{"formula": "Ta7C3 glass", "xc": "r2SCAN", "remark": "a learned potential made the glass", "constant-volume specific heat (harmonic approximation, 500 K) [J/(g K)]": 0.177, "constant-volume specific heat (harmonic approximation, 600 K) [J/(g K)]": 0.181}
{"formula": "AuPtSr5", "sg": "No. 11", "xc": "r2SCAN", "n(Pt 5d) per atom summed over filled states": 9.6, "band center ε_5d − EF of occupied Pt states [eV]": -2.91, "n(Au 5d) per atom summed over filled states": 9.9, "band center ε_5d − EF of occupied Au states [eV]": -4.73}
{"formula": "Sm2O3", "sg": "C2/m", "experimental value": "volume 14.97 Å³/atom (diffraction)", "xc": "r2SCANh", "average volume per atom [Å3/atom]": 14.9}
{"formula": "La4C5Cl2", "sg": "No. 12", "xc": "r2SCAN", "bulk elastic modulus [GPa]": 56}
{"formula": "delta-TaN", "sg": "Fm-3m", "experimental value": "TaN (phase not stated): formation enthalpy -58.2 kcal/mol (298 K)", "xc": "r2SCAN, corrected for spin-orbit coupling", "heat of formation [eV/atom]": -0.95}
{"formula": "Ba2MgB6O12", "sg": "R-3", "case": "O vacancy, site 18f at 0.05 0.22 0.41, in the growth that favours it most", "xc": "r2SCAN with HSE06 band edges", "formation energy for EF in the middle of the band gap [eV]": 1.60}
{"formula": "cadmium oxide", "sg": "No. 223", "experimental value": "CdO (cubic, Fm-3m): formation enthalpy -258.4 kJ/mol (298 K)", "xc": "PBEsol", "heat of formation [eV/atom]": -0.93}
{"formula": "Sr2Ca2Mg2P2BiSb", "sg": "Cm", "xc": "HSE06", "lowest ω_opt(Γ) (< 0 if imaginary) [cm⁻¹]": 48.08}